We ran r2SCAN meta-GGA on TaRu in P4/nmm and found that its lattice parameter along the a axis is 3.155 Å, its c-axis length is 6.436 Å, its theoretical density is 14.62 g cm⁻³, its average nearest-neighbour interatomic distance is 2.623 Å and its average nearest-neighbor distance around Ta (CN = 14) is 2.934 Å. Measurements on TaRu (L1_0, P4/mmm) find a density of 14.83 g/cm³.

When CaGeBr$_4$ in C2/m (on the lattice of CaGeCl4) is calculated with r2SCAN+rVV10, the average nearest-neighbour interatomic distance is 2.762 Å and the mean bond length between the Br site and its 3 nearest neighbours is 2.785 Å.

We ran DFT-LDA on Hf$_6$CoS$_2$ in P-62m and found that its calculated E$_{gap}$ is 0.00 eV.

We ran r2SCAN+rVV10 on TiOS in P21/m and found that its main component V$_{zz}$ of the EFG tensor at Ti is -3.36 ×10²¹ V/m², its quadrupole asymmetry parameter for titanium is 0.87, its Ti quadrupolar coupling constant C$_Q$ (absolute value) is 20.1 MHz, its highest NQR transition frequency for Ti is 3.95 MHz, its main component V$_{zz}$ of the EFG tensor at O is 1.17 ×10²¹ V/m² and its quadrupole asymmetry parameter for oxygen is 0.05.

When CuAu-I InAlAs$_2$ is calculated with r2SCAN+rVV10 and r2SCAN, the effective longitudinal optical phonon frequency is 34 meV.

We ran r2SCAN meta-GGA on the (01-15) face of ScPo in R-3m and found that its surface energy is 0.53 J m⁻².

We ran HSE06 hybrid DFT on Nb$_2$MoIr in Fm-3m and found that its N(E) within ~0.2 eV of E$_F$ is 0.587 states/eV per atom, its mean Fermi velocity ⟨v$_F$⟩ is 4.827 10⁵ m/s, its shear modulus (VRH average) is 115.2 GPa, its aggregate Young's modulus Y (VRH) is 301.9 GPa, its elastic constant C$_{11}$ is 433.2 GPa and its elastic constant C$_{12}$ is 180.0 GPa.

When TlCuMnCl$_6$ in C2 is calculated with r2SCAN+U+rVV10, the 6s-projected electron count per Tl site in the occupied bands is 1.9, the Tl 6s-band center vs. VBM (occupied states) is -3.08 eV, the 6p-projected electron count per Tl site in the occupied bands is 0.7, the 3d-projected electron count per Cu site in the occupied bands is 9.3, the Cu 3d-band center vs. VBM (occupied states) is -3.82 eV and the 3d-projected electron count per Mn site in the occupied bands is 5.1.

We ran r2SCAN meta-GGA on the (100) face of Ag$_2$W$_2$O$_7$ in P-1 (O termination above O and O) and found that its mean in-plane tensile surface stress is 0.6 N/m.

We ran r2SCAN with HSE06 band edges on Be$_\text{B}$ in Cs$_3$B$_6$H$_{12}$Se$_4$Br in P6$_3$mc (site 6c at 0.44 0.56 0.67, in equilibrium with the phases into which the crystal would decompose) (remark: further charges may be stable) and found that its defect formation energy at mid-gap is 2.02 eV.

We ran r2SCAN meta-GGA on LaNi$_5$Ga$_2$ in Immm and found that its Ga quadrupolar coupling constant C$_Q$ (absolute value) is 13.5 MHz and its highest NQR transition frequency for Ga is 6.76 MHz.

We ran r2SCAN meta-GGA on Gd$_2$RuAl$_3$ in P6$_3$/mmc and found that its magnetization is 1.47 T and its spin polarisation at the Fermi level is 11 %.

When Rb$_3$SrCa$_2$Cl$_9$ in P-3m1 is calculated with r2SCAN+rVV10, the m$_e$* is 0.45 mₑ.

When CaMgGa$_4$ in P-6m2 is calculated with r2SCAN meta-GGA, the main component V$_{zz}$ of the EFG tensor at Ca is 0.62 ×10²¹ V/m², the quadrupole asymmetry parameter for calcium is 0.00, the Ca quadrupolar coupling constant C$_Q$ (absolute value) is 0.608 MHz, the highest NQR transition frequency for Ca is 0.130 MHz, the main component V$_{zz}$ of the EFG tensor at Mg is -0.07 ×10²¹ V/m² and the quadrupole asymmetry parameter for magnesium is 0.00.

We ran r2SCAN+rVV10 on Sr$_2$BiScO$_6$ in P2$_1$/c and found that its average volume per atom is 13.7 A^3/atom.

When Sb2O5 in Cmcm is calculated with r2SCAN meta-GGA, the average volume per atom is 13.7 A^3/atom. Experimentally, Sb2O5 (C2/c) has a volume of 11.37 Å³/atom (diffraction).

We ran r2SCAN+rVV10 on HgNpSnBr$_6$ in P312 and found that its opposite-spin valence band edge below the VBM is 0.21 eV and its spin splitting between the conduction band edges is 0.68 eV.

When LaPdHg in P-62m is calculated with r2SCAN meta-GGA, the average QTAIM atomic volume of La is 22.3 Å³, the average QTAIM atomic volume of Pd is 23.2 Å³ and the average QTAIM atomic volume of Hg is 25.9 Å³.

When CoPd$_9$Cu$_2$ in P4/mmm is calculated with r2SCAN meta-GGA, the average QTAIM atomic volume of Co is 10.9 Å³, the average QTAIM atomic volume of Pd is 15.2 Å³ and the average QTAIM atomic volume of Cu is 11.2 Å³.

When iseite (Mn$_2$Mo$_3$O$_8$) is calculated with r2SCAN+U and HSE06 (remark: signs depend on the cell's orientation), the piezoelectric polarisation per unit strain, e$_{15}$ is 0.21 C/m2, the piezoelectric polarisation per unit strain, e$_{31}$ is 0.26 C/m2 and the piezoelectric polarisation per unit strain, e$_{33}$ is 0.19 C/m2.

We ran r2SCAN with HSE06 band edges on Se$_\text{O}$ in La$_2$O$_2$Se in P-3m1 and found that its (+1/0) thermodynamic transition level above the valence band edge is 0.50 eV, its (+1/0) thermodynamic transition level below the conduction band edge is 2.88 eV, its (0/-1) thermodynamic transition level above the valence band edge is 3.05 eV and its (0/-1) thermodynamic transition level below the conduction band edge is 0.33 eV.

We ran r2SCAN meta-GGA on Mg$_6$Au$_5$Ge in Cmmm and found that its average volume per atom is 17.7 A^3/atom.

When Mg$_3$Ir$_2$Ag in P4/mmm is calculated with r2SCAN meta-GGA, the rigidity modulus is 61.3 GPa, the Young's modulus is 157 GPa, the Poisson ratio is 0.28, the theoretical density is 9.97 g cm⁻³, the bulk modulus (K) is 116 GPa and the universal anisotropy is 0.59.

We ran r2SCAN+rVV10 on CsRb$_2$LaBr$_6$ in P2$_1$/c and found that its hole effective mass at 7° from the c* axis is 5.4 mₑ, its hole effective mass at 7° from the a axis is 17 mₑ and its m$_h$* along b is 19 mₑ.